Calculated properties

| compound | space group | system | functional | remark | result | measured |
|---|---|---|---|---|---|---|
| trigonal ordered Mg0.75Zn0.25O | No. 156 | +1.5% equibiaxial strain in (0001), other strain components zero | DFT (LDA) | - | calculated minimum direct energy gap 2.233 eV | - |
| Ga2AlP2Sb | Imm2 | - | MVS | - | calculated minimum direct energy gap 1.441 eV | - |
| ScWN3 | Ama2 | - | hybrid DFT (HSE06) | - | calculated minimum direct energy gap 2.801 eV | - |
| hexagonal MgTe2Ti | No. 194 | - | hybrid DFT (HSE06) | - | calculated minimum direct energy gap 0.467 eV | - |
| orthorhombic AgCl5Mg2 | No. 63 | - | vdW-DF2 | - | calculated minimum direct energy gap 2.752 eV | - |
| monoclinic AsRuS | No. 4 | - | hybrid DFT (HSE06) | - | calculated minimum direct energy gap 2.140 eV; hole conductivity effective mass (directional harmonic mean) 1.121 m0 | - |
| AlSb | P42/mnm | - | sX-LDA | - | calculated minimum direct energy gap 1.252 eV | AlSb (zincblende, F-43m): smallest direct gap = 2.22 eV (298 K, electroreflectance) |
| monoclinic ordered AuCNSe0.5S0.5 | No. 6 | - | hybrid DFT (HSE06) | - | calculated minimum direct energy gap 3.390 eV; hole conductivity effective mass (directional harmonic mean) 0.918 m0 | - |
| rhombohedral Bi2Pb2STe4 | No. 160 | - | hybrid DFT (HSE06) | - | calculated minimum direct energy gap 0.552 eV | - |
| monoclinic C6H12 | No. 14 | P = 3 GPa | r²SCAN+D3(BJ) | - | calculated minimum direct energy gap 7.606 eV | - |
| orthorhombic AsBiFr4N4 | No. 42 | - | DFT (r2SCAN) | doubtful: the gap is so narrow that the bands may be crossed or inverted | calculated minimum direct energy gap 0.215 eV | - |
| rhombohedral ordered Mg0.8Cd0.2Te | No. 160 | (11-20) face, 4.6 Å thin film | SCAN | - | calculated minimum direct energy gap 3.075 eV | - |
| tetragonal AlGa6N8Y | No. 111 | - | HISS+SOC | - | calculated minimum direct energy gap 4.097 eV | - |
| BaSrTa2N2Se4 | I4mm | - | HISS | - | calculated minimum direct energy gap 1.031 eV | - |
| tetragonal AgCuS4SiZn | No. 82 | - | DFT (LDA) | - | calculated minimum direct energy gap 1.144 eV | - |
| La2HfZrO7 | Cm | at 10 GPa | DD-PBE0 | - | calculated minimum direct energy gap 5.047 eV | - |
| gamma-nitrogen (N) | - | - | GW (G₀W₀@HSE06) | - | calculated minimum direct energy gap 13.93 eV | N2 (Pa-3): optical gap = 8.5 eV (film, 6 K, VUV absorption) |
| BiClF2 | - | (001) slab, slab thickness of about 14 Å, indexed in the ordered cell, F atoms nearest the surface replaced with H | hybrid DFT (HSE06) | - | calculated minimum direct energy gap 3.352 eV | - |
| orthorhombic BaHgP2Sr | No. 36 | - | hybrid DFT (HSE06) | - | calculated minimum direct energy gap 1.042 eV | - |
| H2HgNCl | Pmma | +1% uniaxial strain along [010], other dimensions held | HSE06+D3 | - | calculated minimum direct energy gap 3.967 eV | - |
| monoclinic La4N2O3 | No. 12 | (010) face, 7.3 Å thin film | HSE12 | - | calculated minimum direct energy gap 2.615 eV | - |
| rhombohedral ordered MgS0.5Te0.5 | No. 160 | - | DSH | - | calculated minimum direct energy gap 2.866 eV | - |
| trigonal Ba3Bi4Cu2Mg2 | No. 164 | - | hybrid DFT (HSE06) | - | calculated minimum direct energy gap 0.479 eV; hole conductivity effective mass (directional harmonic mean) 0.072 m0 | - |
| B2NP | I-42d | at 1.5 GPa | M08-SO | - | calculated minimum direct energy gap 5.847 eV | - |